crystal & space group & case & functional & remark & result & observed \\
\hline
tetragonal strontium gold phosphide (Sr$_{8}$AuP$_{5}$) & I$\bar{4}$ & - & r²SCAN+rVV10 & - & hole mass (in the ab plane) 1.4 m_e; hole mass (along c) 2.4 m_e & - \\
monoclinic BrCs$_{4}$HI$_{2}$ & P2/m & - & r²SCAN+rVV10 & - & electrons per atom (filled shells, Br 4p) 5.8; band centre from the valence band top (filled shells, Br 4p) -2.30 eV & - \\
r-BN & R3m & - & HSE06 hybrid DFT & - & electronic permittivity 3.79; refractive index 1.95; birefringence 0.477; reflectance below the gap 0.103; electronic polarisability 2.03 Å³ per formula unit & BN (cubic, F-43m): electronic permittivity 4.5 (300 K); BN (hexagonal layered (hBN), P63/mmc): size of the birefringence 0.9 (single crystal, at 250 nm, optically negative, imaging spectroscopic ellipsometry); BN (zincblende, F-43m): refractive index 2.1 (300 K) \\
C8H12N4 & P-1 & - & PET-MAD-S 1.6+D3(BJ) (machine-learned potential) & - & volume 9 Å³/atom & volume 9.86 Å³/atom (183 K, diffraction) \\
La$_{40}$O$_{60}$ glass (at.%) & - & zinc-on-lanthanum substitution & HSE06 hybrid DFT & this method missed its lab check; a learned potential made the glass & standard deviation over sites of the vertical level above valence band (charge 0 to -1) 0.26 eV & - \\
rhombohedral platinum selenide (PtSe$_{2}$) & R$\bar{3}$m & 2D slab, 2-layer & MS-PBEl & - & surface ionization energy 5.3 eV & - \\
cubic intermetallic ScTiRu$_{2}$ & Fm$\bar{3}$m & (111) surface, terminated by Ru over Ti and, on the other side, terminated by Sc over Ru & r2SCAN meta-GGA & - & mean surface energy 2.58 J/m²; mean tensile surface stress averaged over directions 3.2 N/m & - \\
orthorhombic magnesium cadmium sulfide (Mg$_{2}$CdS$_{3}$) & Fdd2 & Cd 3d5/2 core level & HSE06 hybrid DFT & - & binding energy from the valence band top 401.06 eV & - \\
TiSnO3 & P21/m & V on Ti's site & r²SCAN+rVV10 with HSE06 band edges & further charges may be stable & zero phonon line (hole capture at charge -1) 1.92 eV; relaxation energy (hole capture at charge -1) 0.85 eV; mean phonon energy (hole capture at charge -1) 73 meV; lower bound on the Huang Rhys factor (hole capture at charge -1) 11.7; emission peak if radiative (hole capture at charge -1) 1.07 eV & - \\
ZrCuSiAs & P4/nmm & dilute Sb solute & r2SCAN meta-GGA & it replaces Si; with a chemical potential of 0.0 eV for the replaced atom & heat of solution from its element 0.70 eV & - \\
orthorhombic intermetallic Hf$_{6}$MnAu$_{2}$ & Pmc2$_{1}$ & - & r2SCAN meta-GGA & - & energy of formation -0.2 eV/atom & - \\
ordered Hf$_{0.5}$Zr$_{0.5}$O$_{2}$ & Pc & gallium-on-hafnium substitution next to a lanthanum-on-zirconium substitution, ordered alloy & HSE06 hybrid DFT & the host may rearrange around Ga_Hf–La_Zr(0) & binding energy (positive if they attract) (Ga_Hf(0) + La_Zr(0) → Ga_Hf–La_Zr(0)) 1.45 eV & - \\
tetragonal hafnium nickel phosphide (HfNi$_{5}$P) & P4/mmm & - & r2SCAN meta-GGA & - & unscreened plasma energy of free electrons 2.68 eV; least unscreened plasma energy over polarisations 2.58 eV; lowest plasmon 18.32 eV; sunlight absorbed by an opaque piece 43 %; daylight through a 10 nm film 16 %; width of hyperbolic range 0.00 eV & - \\
monoclinic intermetallic MgZr$_{2}$ & C2/m & (10$\bar{1}$1) surface, 5.5 Å thick layer & r²SCAN+SOC & - & computed band gap 0.0 eV & - \\
orthorhombic barium gold phosphide (BaAu$_{2}$P$_{4}$) & Fddd & - & GW (G₀W₀@r²SCAN) & - & computed least direct gap 1.17 eV; quasiparticle weight at valence top 0.77; quasiparticle weight at conduction bottom 0.79; computed band gap with spin-orbit coupling 0.82 eV; computed least direct gap with spin-orbit coupling 1.21 eV & - \\
Mg3ZnS4 & P-43m & - & mBJ & - & median energy of the optical transitions 8.336 eV & - \\
tetragonal intermetallic RhCu$_{5}$Au$_{4}$ & P4/mmm & - & r2SCAN meta-GGA & - & elastic constant (C11) 205 GPa; elastic constant (C12) 145 GPa; elastic constant (C13) 158 GPa; elastic constant (C33) 174 GPa; elastic constant (C44) 73.5 GPa; elastic constant (C66) 50.0 GPa & - \\
monoclinic O$_{4}$PdSe & C2/c & - & HSE06+BSE & - & energy of the lowest bright exciton 2.893 eV & - \\
trigonal intermetallic Hf$_{2}$Ni$_{3}$CuGa$_{2}$ & P3m1 & +1.5% [0001] uniaxial strain & r2SCAN meta-GGA & - & mean transverse strain -0.344 % & - \\
orthorhombic cesium samarium zinc telluride (CsSmZnTe$_{3}$) & Cmcm & at a temperature of 300 K & r²SCAN+rVV10 & - & median speed (heat carriers along the worst direction) 0.78 km/s; median lifetime (heat carriers along the worst direction) 14 ps & - \\
rhombohedral intermetallic Sc$_{3}$Cu$_{2}$Ga$_{7}$ & R$\bar{3}$m & - & r2SCAN meta-GGA & - & resistivity times mean free path along worst axis 21.8 ×10⁻¹⁶ Ω m² & - \\
monoclinic Cu$_{10}$Hf$_{3}$Mg$_{5}$O$_{20}$Ti$_{2}$ & C2/m & - & HSE06 hybrid DFT & - & net moment 0.0 μB/atom & - \\
tetragonal intermetallic Pt$_{3}$AgCd$_{2}$ & P4/mmm & at the lattice parameters of Pt$_{3}$AgZn$_{2}$ & DFT (PBEsol) & - & reflectance at 589 nm 58.08 %; refractive index at 589 nm 2.470; extinction coefficient at 589 nm 3.396; refractive index at 193 nm 1.589; extinction coefficient at 193 nm 1.565 & - \\
Li2SrSiTe4 & I-42m & (100) surface & r2SCAN meta-GGA & - & surface energy 0.3 J/m2 & - \\